First-principles data

compound; space group; system; theory; remark; result; experiment
ZnMnF5; C2/c; -; r2SCAN+U+rVV10; -; cell volume per atom 12.6 A^3/atom; -
TlSbO3; Fd-3m; -; r2SCAN+rVV10; -; ΔH_f -1.38 eV atom⁻¹; -
HF with trifluoroacetic acid, 160 °C, 3000 Pa; -; -; B3LYP-D3(BJ) saddle energies with OrbMol vibrations in Eyring rates; the pressure is the additive's, beside 1,000 Pa of HF; "additive's share of the nitride etching rate 0.99; log10 of the nitride etch rate in nm/min -0.88; decimal logarithm of the selectivity in favour of nitride 7.03"; -
β-gallium monoselenide; P6_3/mmc; atomically thin sheet, 1 layer; DFT-LDA; -; cleavage energy E_cl 0.15 J m-2; -
dicalcium magnesium disilicate; P-42_1m; -; r2SCAN meta-GGA; -; cell volume per atom 12.7 A^3/atom; volume = 12.81 Å³/atom (300 K, diffraction)
pyrite-type magnesium dioxide; -; -; r2SCAN meta-GGA; -; ΔH_f -1.87 eV atom⁻¹; formation enthalpy = -148.9 kcal/mol (298 K)
B20 PtAl; -; -; GGA-PBEsol; doubtful; near-Fermi-level density of states (DOS, window half-width ≈ 0.2 eV) 0.166 states/eV per atom; -
poyarkovite (Hg3OCl); -; -; r2SCAN meta-GGA; -; ΔH_f -0.47 eV atom⁻¹; -
WMoO2S2; P-6m2; at 4 GPa; PBE+D3(BJ); without LO-TO splitting; top zone-centre optical mode 678 cm-1; -
o-MAX ScMo2AlC2; -; -; r2SCAN, for the best-conducting or the mean polarisation; above a zero of ε1 at 0.50 eV that is too damped to count; ħω_p of the lowest plasmon (most conductive polarisation or polarisation average) 21.66 eV; -
NbBiCl; P3m1; atomically thin sheet, 1 layer; rev-vdW-DF2; -; cleavage energy E_cl 0.34 J m-2; -
Mn2CoO3; P-3m1; -; RPBE; -; maximum spin magnetic moment on a single atom 4.407 Bohr magnetons; -
3R-silver indium oxide; -; +3.6% biaxial strain in the (0001) plane, other dimensions held; PET-MAD-S 1.6 (machine-learned potential); -; "E_strain 26.41 meV atom⁻¹; mean in-plane stress (negative in compression) 7.398 GPa"; -
MgSb2O4; P4_2/mbc; -; HSE06 hybrid DFT; -; computed minimum direct band gap 3.42 eV; -
SrCuIO6; P312; -; r2SCAN+rVV10; -; "volumetric mass density 5.13 g/cm^3; formation energy with respect to competing phases -34 meV atom⁻¹; E_coh per atom 3.98 eV atom⁻¹"; -
Mg3NF3; Pm-3m; +2.4% biaxial strain in the (111) plane, other dimensions held; GW (G₀W₀@PBE); -; computed band gap E_g 5.93 eV; -
Cu5Te3; R-3m; -; rev-vdW-DF2; -; cell volume per atom 18.8 A^3/atom; -
bismuthyl fluoride; Pbcm; -; r2SCAN+D4; -; cell volume per atom 14.5 A^3/atom; BiOF (P4/nmm): volume = 14.66 Å³/atom (diffraction)
α-cristobalite SiO2; P41212; -; r2SCAN meta-GGA; -; computed E_g^dir 6.237 eV; SiO2 (P42/mnm): optical gap = 8.75 eV (single crystal, 290 K, optical absorption threshold)
In2AlAs3; Imm2; -; GGA-PBEsol; -; computed band gap E_g 0.29 eV; -
LiLuPdSn; F-43m; -; r2SCAN+rVV10; -; cell volume per atom 17.9 A^3/atom; -
rock-salt ScSb; Fm-3m; at 4.5 GPa; BLYP; -; "near-Fermi-level density of states (DOS, window half-width ≈ 0.2 eV) 0.169 states/eV per atom; Fermi velocity averaged over the Fermi surface 6.351 10⁵ m/s"; -
CuP4S3Br; P-1; -; r2SCAN+rVV10 with independent particles and HSE06's gap, at 589 nm; -; "birefringence at 589 nm (if below the direct band gap) 0.259; refractive index n at 589 nm (below the direct band gap) 2.57"; -
SmBiB2O6; P-1; -; HSE06 hybrid DFT; 4f levels left out; computed band gap E_g 5.04 eV; -
B2 TiZn (110) surface; Pm-3m; -; r2SCAN+rVV10; -; specific surface energy 2.31 J m-2; -
Ti6Pd5As6; Amm2; -; r2SCAN meta-GGA; -; magnetization M 0.00 μB/atom; -
Cs3BP2; C2/c; -; GGA-PBE; -; cell volume per atom 39.8 A^3/atom; volume = 36.78 Å³/atom (diffraction)
AcCrAsH; P4/nmm; -; r2SCAN meta-GGA; -; cell volume per atom 19.3 A^3/atom; -
Mg5Zr; P-62m; -; r2SCAN meta-GGA; -; "volumetric mass density 2.62 g/cm^3; formation energy with respect to competing phases 130 meV atom⁻¹; E_coh per atom 2.24 eV atom⁻¹; density of states at the Fermi level 0.64 per eV per atom"; -
HfNb2N3; I4/mmm; on the lattice of HfZr2N3; optB88-vdW; doubtful; near-Fermi-level density of states (DOS, window half-width ≈ 0.2 eV) 0.405 states/eV per atom; -
HgSeO2F; P2_1/c; -; r2SCAN+rVV10; -; ΔH_f -0.94 eV atom⁻¹; -
LiAlAs2O7; C2; -; r2SCAN meta-GGA; -; "volumetric mass density 4.14 g/cm^3; formation energy with respect to competing phases -12 meV atom⁻¹; E_coh per atom 4.78 eV atom⁻¹"; LiAlAs2O7 (monoclinic): density = 4.146 g/cm³ (calculated from lattice parameters, X-ray)